Calculated properties

* tetragonal Cu₃SbSe₄ in I4̄2m: DFT-PBEsol incompressibility 69 GPa
* LiInSb4 in F222: r2SCAN+rVV10 incompressibility 27 GPa
* moganite (SiO₂): DFT (r2SCAN) incompressibility 26 GPa; vs lab value: SiO2 (rutile type, P42/mnm): bulk modulus = 306 GPa (single crystal, Brillouin scattering)
* TiS in P-6m2: DFT (r2SCAN) incompressibility 149 GPa
* Ba2Au3InBi4 in P-4m2: r2SCAN+rVV10 incompressibility 56 GPa
* orthorhombic CdBeO₂ in Pna2₁: DFT (r2SCAN) incompressibility 155 GPa
* tetragonal MnAg₅Al in P4/mmm: SevenNet-l3i5 (machine-learned potential) (remark: doubtful: it relaxed to a cell whose proportions differ from the given one's by over 8%) incompressibility 88 GPa
* cubic Mn₂TiGe in Fm3̄m: DFT (r2SCAN) incompressibility 95 GPa
* monoclinic MgNb₂Co₃Bi₃ in Cc: DFT (r2SCAN) incompressibility 128 GPa
* orthorhombic C₆H₁₄Cl₄N₄ in Pnnm: r2SCAN+rVV10 incompressibility 26 GPa
* rhombohedral LaCo₂Al in R3̄m: hybrid DFT (HSE06) incompressibility 67 GPa
* trigonal Ni₂Ga₃ in P3m1: DFT (r2SCAN) incompressibility 138 GPa
* cubic NaMgRhH₆ in F4̄3m: DFT (r2SCAN) incompressibility 54 GPa
* orthorhombic Mo₂BC in Cmcm: LAK incompressibility 316 GPa
* Bi6ZnO8(SO4)2 in C2: DFT (r2SCAN) incompressibility 53 GPa
* monoclinic La₁₅GdO₂₄ in C2: DFT (r2SCAN) incompressibility 120 GPa